## Ca4ZnO5 (space group I4)
rigid-ion Morse (force field) results
volume: 12.8 Å³/atom

## ScZr6N8 (space group Fm-3m)
r²SCAN results
volume: 12.5 Å³/atom

## ikaite (CaCO3·6H2O)
r²SCAN+rVV10 results
volume: 7.8 Å³/atom
experiment: volume 8.22 Å³/atom (233 K, diffraction)

## Ag3SnTe2 (space group C2/m)
r²SCAN+rVV10 results
volume: 27.4 Å³/atom

## beta-BaHfP2O8, (0001) in-plane biaxial strain of +1.5%
r²SCAN results
volume: 15.3 Å³/atom

## Mg2Zn3O5 (space group R3m)
LDA results
volume: 11.6 Å³/atom

## Cu5AlO4 (space group R3m)
r²SCAN results
volume: 11.3 Å³/atom

## GdCuO2 (space group P63/mmc)
r²SCAN results
volume: 16.0 Å³/atom